crystal; space group; system; method; remark; result; lab value
(0 0 1) CoGaW₂ surface; P4/nmm; -; r²SCAN; -; specific surface energy 1.29 J m⁻²; -
Ba2Ca3InAl5; P-6m2; -; r²SCAN; -; "shortest Al–Al distance 2.70 Å; NN Ca–Al separation 3.31 Å; NN Ca–In separation 3.33 Å; NN Ba–Al separation 3.55 Å"; -
Mn₃RhSc₂Si₄; P4̄m2; -; r²SCAN; -; "Sc 3d PDOS at E_F (states/eV/Sc atom) 0.43; Mn 3d PDOS at E_F (states/eV/Mn atom) 0.51; Rh 4d PDOS at E_F (states/eV/Rh atom) 0.35; Si 3p PDOS at E_F (states/eV/Si atom) 0.11"; -
AgCuHgZnBr6; C2; -; r2SCANh; -; computed E_gap 1.95 eV; -
La2Rh2Ir3B4; Fmmm; -; r²SCAN; -; DOS(E_F) 0.27 per eV per atom; -
pyrite-type cobalt ditelluride; -; -; rSCAN; -; computed E_gap 0.00 eV; CoTe2 (Pnnm): band gap = 0 eV (a metal, no gap)
TaCr2; Fd-3m; -; r²SCAN; without LO-TO splitting; highest optical phonon frequency at Γ 416 cm⁻¹; -
Ni₃Sn₄; R3̄m; -; r²SCAN; -; maximum ρλ over the transport axes 20.8 ×10⁻¹⁶ Ω m²; -
Cd2ZnTe2Se; Cmc21; -; r2SCAN+SOC; -; "undoped Seebeck coefficient α at 600 K (scattering rate ∝ DOS) -983 μV K⁻¹; undoped Seebeck coefficient α at 900 K (scattering rate ∝ DOS) -657 μV K⁻¹"; -
Au₃Ni₄Si; P4/mmm; P = 9 GPa; revTPSS; doubtful: the average over energy may be far from the value at the Fermi level itself, and can even change the other way; near-Fermi-level density of states (DOS, window half-width ≈ 0.2 eV) 0.854 states/eV per atom; -
GeN₃Y₄; P6₃/mmc; -; r²SCAN; -; bulk modulus 133 GPa; -
InP₃Rb₆S₁₄; C2/c; Cl substituting for S, Wyckoff site 8f, x = 0.07, y = 0.05, z = 0.35; HSE06; further charges may be stable; "(+/−) thermodynamic transition level above the valence band edge 1.70 eV; (+/−) thermodynamic transition level below the conduction band edge 1.36 eV"; -
Ag₂K₂S₄Th; C2/m; +0.8% uniaxial strain parallel to [100]; B3PW91; -; computed E_gap 2.85 eV; -
BiCr₂NaO₈; I4̄m2; -; r²SCAN; -; ΔE_f -1.82 eV/atom; -
ordered LiHf₀.₅Ti₀.₅PtIn; P4̄m2; -; r²SCAN; -; "zz component of the Li electric-field-gradient tensor in its principal axis system 0.00 ×10²¹ V/m²; zz component of the Hf electric-field-gradient tensor in its principal axis system -1.70 ×10²¹ V/m²; EFG asymmetry parameter η at the Hf site 0.00; absolute value of eQV_zz/h at the hafnium nucleus 139 MHz; highest-frequency Hf NQR line 29.7 MHz; zz component of the Ti electric-field-gradient tensor in its principal axis system 0.44 ×10²¹ V/m²"; -
Th2Al2C3; Pnnm; (031) surface; r²SCAN; -; specific surface energy 1.21 J m⁻²; -